{"formula": "α-sodium carbonate", "xc": "r2SCAN", "formation energy [eV/atom]": -1.85, "measured": "Na2CO3 (α): formation enthalpy = -1130.7 kJ/mol (298 K)"}
{"formula": "orthorhombic aluminum monoxycarbide (Al2CO)", "sg": "Pna21, no. 33", "case": "(120) facet", "xc": "r2SCAN", "surface energy [J/m2]": 1.91}
{"formula": "orthorhombic Ba2SiTe4", "sg": "Pnma, no. 62", "xc": "r²SCAN+rVV10", "field gradient Vzz (Si) [×10²¹ V/m²]": 0.41, "field gradient's asymmetry (Si)": 0.04}
{"formula": "monoclinic Ca3Th2ZrP6", "sg": "C2/m, no. 12", "xc": "r2SCAN", "mean Bader basin volume (Ca) [Å³]": 13.9, "mean Bader basin volume (Th) [Å³]": 21.7, "mean Bader basin volume (Zr) [Å³]": 14.4, "mean Bader basin volume (P) [Å³]": 32.0}
{"formula": "tetragonal ZnBeGe2N4", "sg": "I-4, no. 82", "case": "C_N defect", "xc": "r²SCAN with HSE06 band edges", "remark": "further charges may be stable", "emission width at 300 K (electron capture at charge 0) [eV]": 0.52}
{"formula": "hexagonal Ni5Ir", "sg": "P-62m, no. 189", "xc": "PBEsol", "plasma energy (carriers by spin, majority) [eV]": 3.1, "states at Fermi level (carriers by spin, majority) [per eV per atom]": 0.54, "electron phonon coupling lambda (carriers by spin, majority)": 0.25, "transport electron phonon coupling (carriers by spin, majority)": 0.27, "plasma energy (carriers by spin, minority) [eV]": 2.3, "states at Fermi level (carriers by spin, minority) [per eV per atom]": 1.76}
{"formula": "trigonal CeNiBr6", "sg": "P-31m, no. 162", "xc": "HSE06", "calculated least direct gap [eV]": 2.31}
{"formula": "tetragonal NpIr2Si2", "sg": "P4/nmm, no. 129", "case": "+1.5% uniaxial strain along [001]", "xc": "vdW-DF-cx", "remark": "not the ground state", "magnetic moment [μB/atom]": 0.68}
{"formula": "monoclinic Sr2RuSbO6", "sg": "P21/c, no. 14", "xc": "r2SCAN", "calculated least direct gap [eV]": 0.68, "calculated band gap with spin-orbit coupling [eV]": 0.55}
{"formula": "C7H9Cl4Hg2NO", "sg": "P-1", "case": "(-111) surface, ending in H over H and H, from the bulk band edges", "xc": "HSE06", "surface electron affinity [eV]": 3.28}
{"formula": "CsBaInF6", "sg": "Imma", "xc": "r2SCAN", "electrons per atom (filled shells, Cs 5p)": 6.0, "band centre from the valence band top (filled shells, Cs 5p) [eV]": -4.68, "electrons per atom (filled shells, Ba 5p)": 5.9, "band centre from the valence band top (filled shells, Ba 5p) [eV]": -8.80, "electrons per atom (filled shells, In 5s)": 0.4, "band centre from the valence band top (filled shells, In 5s) [eV]": -4.55}
{"formula": "monoclinic CaMg5Sn6", "sg": "C2/m, no. 12", "xc": "r2SCAN", "resistivity times mean free path along worst axis [×10⁻¹⁶ Ω m²]": 86.1}
{"formula": "trigonal Ti10AuSn6", "sg": "P-31m, no. 162", "xc": "r2SCAN", "states at Fermi level with spin-orbit coupling [per eV per atom]": 0.56}
{"formula": "orthorhombic Pd2SnSb", "sg": "Pbcm, no. 57", "xc": "r2SCAN", "states at Fermi level with spin-orbit coupling [per eV per atom]": 0.40}
{"formula": "monoclinic lanthanum tantalate (LaTaO4)", "sg": "P2/c, no. 13", "case": "at 300 K", "xc": "r2SCAN", "lattice thermal conductivity [W/(m K)]": 6.1, "isotopically pure lattice thermal conductivity [W/(m K)]": 6.1, "lattice thermal conductivity in 100 nm grains [W/(m K)]": 4.2, "lattice thermal diffusivity [mm²/s]": 2.6, "isochoric heat capacity [MJ/(m³ K)]": 2.34, "heat capacity weighted anharmonic linewidth percent of frequency": 1.9}
{"formula": "tetragonal BeZnPb2As4", "sg": "I-42m, no. 121", "xc": "r2SCAN", "density of states within about 0.2 eV of the Fermi level [states/eV per atom]": 0.051}
{"formula": "cubic In4GeS4", "sg": "Pa-3, no. 205", "case": "N_Ge defect", "xc": "the study of a defect (r²SCAN, along one configuration coordinate)", "width of the defect's emission band at half its height, at 300 K [eV]": 0.25, "defect's Huang-Rhys factor": 5.7}
{"formula": "film of Rb2PtC2 (10-10) on HfS2 (0001)", "xc": "r²SCAN+rVV10 with HSE06 band edges", "valence offset (film less substrate) [eV]": 1.53, "conduction offset (film less substrate) [eV]": 1.17}
{"formula": "Sb in place of Si at the interface of IrSi(001) on Si(111)", "case": "1.3×10¹⁴ per cm²", "xc": "HSE06", "remark": "the contact is strongly strained; the reference site may not be converged; an idealized interface; the same calculation in r2SCAN failed its lab check", "segregation energy (from the interior of Si) [eV]": -1.00, "segregation energy (from the interior of IrSi) [eV]": -0.40, "partition energy (inside IrSi less inside Si) [eV]": -0.61}
{"formula": "hexagonal CePd2Al3", "sg": "P6/mmm, no. 191", "xc": "r2SCAN", "largest spin moment within a sphere [μB]": 0.86, "measured": "ordered moment = 0.38 μB (for Ce, neutron diffraction)"}
{"formula": "Cu2Cd0.25Mn0.75GeS4", "sg": "Pmn21, no. 31", "case": "random solid solution", "xc": "r2SCAN", "mean nearest neighbour distances (Cd–S) [Å]": 2.53, "mean nearest neighbour distances (Mn–S) [Å]": 2.42}
{"formula": "cubic Cs2ZnRu(CN)6", "sg": "Fm-3m, no. 225", "xc": "r²SCAN shifted to the HSE06 gap", "onset of direct absorption at 10 per μm [eV]": 6.09, "direct absorption at 589 nm [per μm]": 0.00, "efficiency of an ideal solar cell 0.5 μm thick by direct absorption [%]": 0.0}
{"formula": "CaPdIn", "sg": "Pnma", "xc": "r2SCAN", "remark": "metallic, and in good metals electrons carry most of the heat", "electronic thermal conductivity by Wiedemann Franz at 300 K [W/(m K)]": 40, "bulk over shear modulus": 2.79, "longitudinal sound speed [km/s]": 3.97, "transverse sound speed [km/s]": 1.95, "mean sound speed [km/s]": 2.19, "Debye temperature [K]": 231, "minimum lattice thermal conductivity [W/(m K)]": 0.55}
{"formula": "(110)-oriented cubic RuRhAl2 surface", "sg": "Fm-3m, no. 225", "xc": "PBEsol", "surface energy [J/m2]": 2.52}